Calculated properties

compound, space group, case, experiment, functional, V/N [Å³/atom]
MnTiSe4, C2/m, -, -, r2SCAN+rVV10, 21.6
ordered Sc1.5Ga0.5N, No. 194, -, -, LDA, 13.6
IrPdCuGa, No. 216, -2% biaxial strain in the (001) plane, -, SOGGA, 13.1
ordered InP0.2As0.2Sb0.6, No. 44, at 1 GPa, -, HSE06, 31.1
BaLu2O4, Cmcm, -, -, MACE-MPA-0 (machine-learned potential), 15.2
Ti2Nb4Si3C3, No. 15, -, -, r2SCAN, 13.5
LaBi3Ge3Se9S3, No. 161, -, -, r2SCAN, 26.2
Pd2Te, P63/mmc, -, -, r2SCAN+rVV10, 19.2
YbAl3(BO3)4, R32, -, volume 8.88 Å³/atom (diffraction), r2SCAN, 8.9
MgHf2Ta2C2, No. 194, -, -, r2SCAN, 16.1
Ta2RhSi2, No. 12, -, -, r2SCAN, 14.9
Rb2CeSc2Se6, No. 12, -, -, r2SCAN+rVV10, 30.5
hexagonal chromium monohydride, -, -, -, r2SCAN+rVV10, 7.7
Sr4Bi2Se, No. 139, -, -, r2SCAN, 40.1
marcasite-type OsAs2, -, -, "volume 16.66 Å³/atom (298 K, diffraction)", MS2, 16.6
CeClF3, No. 12, -, -, r2SCAN, 17.7